DFT results

crystal & space group & case & lab value & functional & remark & result \\
\hline
SrRu2Al10 & Cmcm & - & - & r²SCAN & - & enthalpy of formation -0.5 eV per atom \\
CaHf$_2$P$_3$ & P$\bar{3}$m1 & - & - & r²SCAN & metallic, and in good metals electrons carry most of the heat & bulk/shear modulus ratio 1.44; longitudinal acoustic velocity 5.45 km s⁻¹; shear-wave speed c$_s$ 3.28 km s⁻¹; Debye-averaged speed of sound 3.62 km s⁻¹; Debye temperature θ$_D$ 399 K; κ$_{min}$ 0.91 W/(m·K) \\
Cs$_2$KTbF$_6$ & I4/m & - & - & r²SCAN & 4f levels left out & calculated bandgap energy 7.5 eV \\
Y2FeO5 & Pnma & at 600 K & - & r²SCAN+U & - & intragrain lattice thermal conductivity along a for a grain size of 100 nm 1.8 W/(m·K); lattice thermal conductivity along the b axis within a single 100 nm grain 3.5 W/(m·K); lattice thermal conductivity along the c axis within a single 100 nm grain 1.7 W/(m·K) \\
Y$_2$MgCo & P4/mmm & - & - & r²SCAN & - & calculated bandgap energy 0.0 eV \\
Zr2BiAs & P63/mmc & - & - & r²SCAN & - & shortest Zr–As distance 2.69 angstrom; shortest Zr–Bi distance 3.03 angstrom \\
Al$_6$As$_5$Sb & P$\bar{4}$m2 & at 2 GPa & - & GGA-PBEsol & - & volume 23 Å³/atom \\
B$_2$Ga$_2$Al$_3$P$_7$ & R3m & on the lattice of B2Ga2Al3As7 & - & HSE & - & calculated smallest valence-to-conduction band gap at the same k-point 1.488 eV \\
Sc$_2$PtZn$_3$ & Fmmm & - & - & r²SCAN & - & real part of the dielectric function at 633 nm -7.7; Im(ε) at 633 nm 15 \\
Sm2EuBeO5 & P21/c & - & - & r²SCAN & - & bulk/shear modulus ratio 1.91; longitudinal acoustic velocity 5.66 km s⁻¹; shear-wave speed c$_s$ 3.15 km s⁻¹; Debye-averaged speed of sound 3.50 km s⁻¹; Debye temperature θ$_D$ 452 K; κ$_{min}$ 1.3 W/(m·K) \\
KCuUTe3 & Cmcm & - & - & HSE & - & calculated smallest valence-to-conduction band separation at the same k-point 1.73 eV \\
V$_3$OF$_{11}$ & P2$_1$ & - & - & r²SCAN+U+rVV10 & - & principal EFG component V$_{zz}$ at the O site -3.89 ×10²¹ V/m²; O quadrupolar asymmetry parameter η$_Q$ 0.47; magnitude of the O quadrupole coupling constant 2.41 MHz; max. NQR freq. (O) 0.695 MHz \\
TiPdSi & Pnma & - & - & r²SCAN & - & bulk modulus B 179 GPa \\
WMoSe3S & P3m1 & - & - & r²SCAN+rVV10 & - & E_above_hull 11 meV per atom; cohesive energy E$_c$ 5.01 eV per atom; crystal density 7.60 g cm⁻³; ΔH$_f$ (incl. SOC) -0.736 eV per atom \\
SrCoSi2 & R-3m & - & - & r²SCAN & - & magnetic ordering temperature in the mean-field approximation 430 K; Weiss temperature θ$_W$ 430 K \\
Sr$_3$In$_2$P$_4$ & Pnnm & Sr-on-In antisite ($\mathrm{Sr_{In}}$), in the growth that favours it most & - & r²SCAN+rVV10 with HSE06 band edges & - & E$_{form}$ (E$_F$ at midgap) 1.37 eV \\
K$_2$MoI$_4$Cl$_2$ & C2/m & - & - & r²SCAN+U+rVV10 & - & E_above_hull 96 meV per atom; crystal density 4.04 g cm⁻³; ΔH$_f$ (incl. SOC) -1.135 eV per atom \\
wurtzite aluminium antimonide & P6$_3$mc & - & AlSb (zincblende, F-43m): zone-centre LO phonon = 10.19 THz & r²SCAN+rVV10 and r²SCAN & - & position of the strongest infrared absorption band 316 cm-1; integrated IR intensity (strongest peak) 280 km/mol; combined IR intensity of all vibrational modes 443 km/mol; maximum polar LO phonon wavenumber 337 cm-1 \\
Sr$_2$Pt$_2$GaAl & Ibam & - & - & r²SCAN & - & ħω_p 4.59 eV; r.m.s. Fermi speed 5.61 ×10⁵ m/s; product of resistivity and mean free path 14.2 ×10⁻¹⁶ Ω m²; plasma frequency along the direction where it is lowest 2.14 eV; highest plasma frequency ω$_p$ in any direction 5.44 eV; product of resistivity and electron mean free path along the most favourable axis 10.4 ×10⁻¹⁶ Ω m² \\
PuPd$_2$Au$_4$ & I4/mmm & - & - & r²SCAN & - & density of electronic states at ε$_F$ 0.67 per eV per atom \\
untwinned (type-A) NiSi$_2$(111)/Si(111) heterointerface with B atoms occupying Si sites & - & 0.49×10¹⁴ per cm² & - & r²SCAN & the Fermi level reaches a band edge; an idealized interface; this method failed its lab check & electron Schottky barrier height shift, doped minus undoped 0.16 eV \\
CaB$_6$O$_{10}$ (calcium hexaborate) & P2$_1$/c & - & - & r²SCAN & - & energy separation between the two highest valence bands 0.00 eV \\
YbO (ytterbium(II) oxide) & Fm$\bar{3}$m & - & volume = 14.35 Å³/atom (diffraction) & r²SCAN & - & volume 14 Å³/atom \\
MgCdZn$_2$Te$_4$ & Amm2 & - & - & PET-MAD-S 1.6 (machine-learned potential) & - & enthalpy of formation -0.7 eV per atom \\